DFT results

BiAl3Te6 in P-31c, trigonal
functional: PET-MAD, harmonic, on a structure that the potential relaxed and DFT didn't
upper-to-lower edge frequency ratio of the lowest phonon band gap (machine-learning potential, 1 if no gap): 1.72
ZPE (MLIP): 27.3 meV atom⁻¹
vibrational entropy at 298 K from a machine-learning potential: 420 J/(mol K)

Mg4RhPtIn2 in P-6m2, hexagonal
functional: r²SCAN
E_hull: 23 meV atom⁻¹
atomisation energy per atom: 3.35 eV atom⁻¹
density of states at the Fermi level: 0.47 per eV per atom
band value of the electronic specific heat coefficient: 8.88 mJ/(mol K²)
theoretical density: 6.68 g cm⁻³
ΔE_f with SOC: -0.501 eV atom⁻¹

Mg4Bi2N in I4/mmm, tetragonal
functional: r²SCAN
E_hull: 55 meV atom⁻¹
atomisation energy per atom: 2.79 eV atom⁻¹
density of states at the Fermi level: 0.36 per eV per atom
band value of the electronic specific heat coefficient: 6.02 mJ/(mol K²)
theoretical density: 6.17 g cm⁻³
ΔE_f with SOC: -0.484 eV atom⁻¹

Zr2Mn3Ge in C2/m, monoclinic
functional: r²SCAN
E_hull: 98 meV atom⁻¹
atomisation energy per atom: 4.50 eV atom⁻¹
density of states at the Fermi level: 0.74 per eV per atom
band value of the electronic specific heat coefficient: 10.50 mJ/(mol K²)
theoretical density: 7.04 g cm⁻³

Sr2AlSn in P21/m
functional: r²SCAN
E_hull: 60 meV atom⁻¹
atomisation energy per atom: 3.16 eV atom⁻¹
density of states at the Fermi level: 0.48 per eV per atom
band value of the electronic specific heat coefficient: 4.48 mJ/(mol K²)
theoretical density: 3.90 g cm⁻³
ΔE_f with SOC: -0.552 eV atom⁻¹

Hf2AuSb3 in P-4m2, tetragonal
functional: r²SCAN
E_hull: 29 meV atom⁻¹
atomisation energy per atom: 4.44 eV atom⁻¹
density of states at the Fermi level: 0.47 per eV per atom
band value of the electronic specific heat coefficient: 6.66 mJ/(mol K²)
theoretical density: 11.22 g cm⁻³
ΔE_f with SOC: -0.474 eV atom⁻¹

La4NiAl3 in Pmm2
functional: PBEsol+DMFT
γ: 22.736 mJ/(mol K²)

Cr3O4 in I41/amd
functional: r2SCAN+U
molar heat capacity at constant volume at 50 K: 11.9 J/(mol K)
molar heat capacity at constant volume at 100 K: 39.9 J/(mol K)
molar heat capacity at constant volume at 200 K: 95.9 J/(mol K)
molar heat capacity at constant volume at 298 K: 128.8 J/(mol K)
molar heat capacity at constant volume at 600 K: 161.0 J/(mol K)
molar heat capacity at constant volume at 1000 K: 169.4 J/(mol K)

Y6C3Se2 in C2/m, monoclinic
functional: r²SCAN
E_hull: 0.0 meV atom⁻¹
atomisation energy per atom: 5.92 eV atom⁻¹
density of states at the Fermi level: 0.34 per eV per atom
band value of the electronic specific heat coefficient: 8.9 mJ/(mol K²)
theoretical density: 5.12 g cm⁻³

InAl2Sb3 in Imm2, orthorhombic
functional: PET-OMAD-S (machine-learned potential)
min. optical phonon freq. at Γ (imag. as negative): 46.88 cm⁻¹
α_V/3 (300 K): 4.116 ppm/K
Grüneisen γ(300 K): 0.456
isobaric heat capacity C_p at T = 300 K: 139.86 J/(mol K)
S(298.15 K): 221.46 J/(mol K)

WIr in P4/mmm, tetragonal
functional: GGA-PBEsol
S(298.15 K): 70.88 J/(mol K)

WTiRu6 in P-6m2, hexagonal
functional: PBEsol+DMFT
γ: 30.792 mJ/(mol K²)

Ni3Pt in I4/mmm, tetragonal
functional: r²SCAN
molar heat capacity at constant volume at 50 K: 22.4 J/(mol K)
molar heat capacity at constant volume at 100 K: 59.2 J/(mol K)
molar heat capacity at constant volume at 200 K: 86.4 J/(mol K)
molar heat capacity at constant volume at 298 K: 93.2 J/(mol K)
molar heat capacity at constant volume at 600 K: 98.0 J/(mol K)
molar heat capacity at constant volume at 1000 K: 99.2 J/(mol K)

ZrMoSe3Te in P3m1, trigonal
functional: PBEsol+DMFT
γ: 3.828 mJ/(mol K²)

CuSn with Zn on 1 of 10 Sn sites
functional: r²SCAN
relative formation volume: -3.55 %
formation enthalpy ΔH_f: -0.0306 eV/atom
energy above the convex hull of competing phases: 0.027 eV/atom

Ti2AuZn in Pmmm, orthorhombic
functional: r²SCAN
E_hull: 27 meV atom⁻¹
atomisation energy per atom: 3.92 eV atom⁻¹
density of states at the Fermi level: 0.64 per eV per atom
band value of the electronic specific heat coefficient: 6.04 mJ/(mol K²)
theoretical density: 9.21 g cm⁻³
ΔE_f with SOC: -0.381 eV atom⁻¹

Sr5Cu in Cm
functional: r²SCAN
E_hull: 69 meV atom⁻¹
atomisation energy per atom: 2.10 eV atom⁻¹
density of states at the Fermi level: 0.63 per eV per atom
band value of the electronic specific heat coefficient: 8.94 mJ/(mol K²)
theoretical density: 2.93 g cm⁻³

Ti2VC3 in P-3m1, trigonal
functional: r2SCAN, harmonic, at constant volume
lattice specific heat at 298 K in the harmonic approximation (r2SCAN): 102.0 J/(mol K)

Ti2Ni2In in P4/mbm, tetragonal
functional: r²SCAN
E_hull: 0.0 meV atom⁻¹
atomisation energy per atom: 4.65 eV atom⁻¹
density of states at the Fermi level: 0.53 per eV per atom
band value of the electronic specific heat coefficient: 6.20 mJ/(mol K²)
theoretical density: 7.39 g cm⁻³

BaPr2In2O7 in P42/mnm, tetragonal
functional: r²SCAN
vibrational contribution to the entropy at 50 K: 26 J/(mol K)
vibrational contribution to the entropy at 100 K: 89 J/(mol K)
vibrational contribution to the entropy at 200 K: 210 J/(mol K)
vibrational contribution to the entropy at 298 K: 304 J/(mol K)
vibrational contribution to the entropy at 600 K: 493 J/(mol K)
vibrational contribution to the entropy at 1000 K: 642 J/(mol K)

TiPt3Zn2 in P4/mmm, tetragonal
functional: r²SCAN
E_hull: 38 meV atom⁻¹
atomisation energy per atom: 4.89 eV atom⁻¹
density of states at the Fermi level: 0.36 per eV per atom
band value of the electronic specific heat coefficient: 5.04 mJ/(mol K²)
theoretical density: 14.51 g cm⁻³
ΔE_f with SOC: -0.752 eV atom⁻¹

HfZr4C5 in I4/m
functional: a learned potential, quasi-harmonic to first order, at constant pressure, without any electrons' part, on a structure that the potential relaxed and DFT didn't
heat capacity at constant pressure at 300 K by a learned potential: 188 J/(mol K)

YZn11Ge in C2/m, monoclinic
functional: r²SCAN
E_hull: 75 meV atom⁻¹
atomisation energy per atom: 2.00 eV atom⁻¹
density of states at the Fermi level: 0.24 per eV per atom
band value of the electronic specific heat coefficient: 7.4 mJ/(mol K²)
theoretical density: 7.23 g cm⁻³

BaNiZn4 in Immm
functional: r²SCAN
E_hull: 115 meV atom⁻¹
atomisation energy per atom: 2.23 eV atom⁻¹
density of states at the Fermi level: 0.46 per eV per atom
band value of the electronic specific heat coefficient: 6.54 mJ/(mol K²)
theoretical density: 6.08 g cm⁻³

Mg7Bi3N2 in Cmmm, orthorhombic
functional: r2SCAN+rVV10
E_hull: 82 meV atom⁻¹
atomisation energy per atom: 3.01 eV atom⁻¹
density of states at the Fermi level: 0.31 per eV per atom
band value of the electronic specific heat coefficient: 8.6 mJ/(mol K²)
theoretical density: 5.89 g cm⁻³
ΔE_f with SOC: -0.513 eV atom⁻¹

Cu2BeGeSe4 in I-4, tetragonal
functional: r2SCAN, harmonic, at constant volume
lattice specific heat at 298 K in the harmonic approximation (r2SCAN): 182.4 J/(mol K)

a-Hf–Al–O (19.5 at.% Hf, 16.6 at.% Al and 63.9 at.% O)
functional: r2SCAN+rVV10
remark: a learned potential made the glass
vibrational entropy at 300 K: 2.09 k_B per atom
zero-point vibrational energy (ZPVE): 77.3 meV atom⁻¹

La3ZnIn in Cmcm, orthorhombic
functional: r²SCAN
E_hull: 49 meV atom⁻¹
atomisation energy per atom: 3.51 eV atom⁻¹
density of states at the Fermi level: 0.78 per eV per atom
band value of the electronic specific heat coefficient: 9.20 mJ/(mol K²)
theoretical density: 6.40 g cm⁻³

LaNiAs in I41md, tetragonal
functional: PBEsol+DMFT
γ: 5.058 mJ/(mol K²)

La3Ge5 in Fdd2, orthorhombic
functional: r²SCAN
E_hull: 0.0 meV atom⁻¹
atomisation energy per atom: 4.75 eV atom⁻¹
density of states at the Fermi level: 0.50 per eV per atom
band value of the electronic specific heat coefficient: 9.36 mJ/(mol K²)
theoretical density: 6.45 g cm⁻³

Ge in Cmcm
functional: r²SCAN
min. optical phonon freq. at Γ (imag. as negative): 31.37 cm⁻¹
α_V/3 (300 K): 5.317 ppm/K
Grüneisen γ(300 K): 0.647
isobaric heat capacity C_p at T = 300 K: 23.14 J/(mol K)
S(298.15 K): 32.42 J/(mol K)
measured: Ge (Fd-3m): linear thermal expansion coefficient = 5.8 10⁻⁶/K (p-type), Grüneisen parameter = 0.72 (298 K), standard entropy = 31.09 J/(mol K) (298.15 K, evaluated compilation); Ge (diamond, Fd-3m): heat capacity = 22.5 J/(mol K) (300 K)

Ti2Ir2Co2CdGa in P-4m2, tetragonal, same cell size and shape as Ti2Ir2Co2ZnGa
functional: PBEsol+DMFT
γ: 28.552 mJ/(mol K²)